First-principles data

B2As4O9 [P63, no. 173] / r²SCAN+rVV10 / E_f: -1.6 eV/atom
RhO2 [Pa-3] / r²SCAN / E_f: -0.9 eV/atom; vs experimental value: RhO2 (P42/mnm): formation enthalpy -244.9 kJ/mol (powder, 298.15 K, solid-state EMF cell)
Be3O2F2 [P-4m2, no. 115] / r²SCAN+rVV10 / E_f: -3.2 eV/atom
Ga3N2P [Imm2, no. 44] / PBE+D3(BJ) (remark: doubtful: it includes the strain energy of another functional's geometry) / E_f: -0.4 eV/atom
RbFeS2 [C2, no. 5] / r²SCAN / E_f: -0.9 eV/atom
CaMg2Bi2 [P-3m1] / DFT-LDA / E_f: -0.6 eV/atom
olivine-type LiScGeO4 / r²SCAN / E_f: -2.7 eV/atom
scheelite LaNbO4 / HSE / E_f: -3.3 eV/atom
TaOs [Pmma, no. 51] / GGA-PBE / E_f: -0.2 eV/atom
ordered Mg0.5Zn0.5Te [P3m1, no. 156] / GGA-PBEsol / E_f: -0.6 eV/atom
Ag2CaO2 [I41/amd, no. 141] / r²SCAN / E_f: -1.3 eV/atom
antiperovskite Sc3InN [Pm-3m] / PET-MAD-S 1.6 (machine-learned potential) / E_f: -1.3 eV/atom